Computed values

Q: What does r²SCAN give for Co5AuS8 [F-43m]?
A: The saturation magnetization is 0.11 T and the spin polarisation at the Fermi level is 93 %.

Task: estimate the r²SCAN result for ScHfCu2 [P4/mmm].
Answer: saturation magnetization 0.061 T and spin polarisation at the Fermi level 15 %

Task: estimate the r²SCAN result for KNa2CrH6 [P2_1/c].
Answer: saturation magnetization 0.27 T

Task: estimate the r²SCAN result for MnCo3 [P4/mmm].
Answer: saturation magnetization 2.31 T and spin polarisation at the Fermi level -59 %
Measurements on Co0.75Mn0.25 (alloy, Fm-3m) find a saturation moment per atom of 0.5 μB (magnetisation).

Q: What does r²SCAN give for Ba2Cu2RhO6 [R-3m]?
A: The saturation magnetization is 0.22 T and the spin polarisation at the Fermi level is -100 %.

Q: What does r2SCAN+U give for TlNpSnCl6 [P-31c]?
A: The saturation magnetization is 0.15 T.

Q: What does r2SCAN+U+rVV10 give for Na2LiVBr6 [R3]?
A: The saturation magnetization is 0.090 T.

Task: estimate the r2SCAN+rVV10 result for Eu3AsBr3 [Pm-3m].
Answer: saturation magnetization 1.09 T and spin polarisation at the Fermi level 100 %

Q: What does r²SCAN give for Y3AgC [Pm-3m]?
A: The saturation magnetization is 0.17 T and the spin polarisation at the Fermi level is 0.0 %.

Task: estimate the r²SCAN result for USnN [P4/nmm].
Answer: saturation magnetization 0.35 T and spin polarisation at the Fermi level 71 %

Task: estimate the r²SCAN result for Gd2Ir2Cu [Immm].
Answer: saturation magnetization 1.70 T and spin polarisation at the Fermi level 33 %

Task: estimate the r²SCAN result for ZrNi4Ir [F-43m].
Answer: saturation magnetization 0.26 T and spin polarisation at the Fermi level -33 %

Q: What does r²SCAN give for YMnCo4 [F-43m]?
A: The saturation magnetization is 1.40 T and the spin polarisation at the Fermi level is -77 %.

Task: estimate the r2SCAN+U result for RbBe2VF8 [R-3].
Answer: saturation magnetization 0.14 T

Q: What does r2SCAN+rVV10 give for NaSrNpBr6 [P-31c]?
A: The saturation magnetization is 0.15 T.

Task: estimate the r²SCAN result for Cs4RbCd3F12 [Im-3m].
Answer: saturation magnetization 0.030 T and spin polarisation at the Fermi level -96 %

Q: What does r2SCAN+rVV10 give for Fr2LiEuCl6 [Fm-3m]?
A: The saturation magnetization is 0.24 T.

Task: estimate the r²SCAN result for LaNi3Pd2 [P6/mmm].
Answer: saturation magnetization 0.20 T and spin polarisation at the Fermi level -59 %

Task: estimate the r²SCAN result for RbUBS4 [P21/m].
Answer: saturation magnetization 0.14 T

Q: What does r2SCAN+U+rVV10 give for KMoH2Br8 [P-1]?
A: The saturation magnetization is 0.034 T.

Task: estimate the r2SCAN+rVV10 result for Ac2MgNpS6 [P2_1/c].
Answer: saturation magnetization 0.14 T

Task: estimate the r²SCAN result for CaCo2 [Fd-3m].
Answer: saturation magnetization 0.70 T and spin polarisation at the Fermi level -63 %

Task: estimate the r²SCAN result for La4CuZn [P4/mmm].
Answer: saturation magnetization 0.13 T and spin polarisation at the Fermi level 1 %

Task: estimate the r²SCAN result for MoFeNi2 [I4/mmm].
Answer: saturation magnetization 0.42 T and spin polarisation at the Fermi level -28 %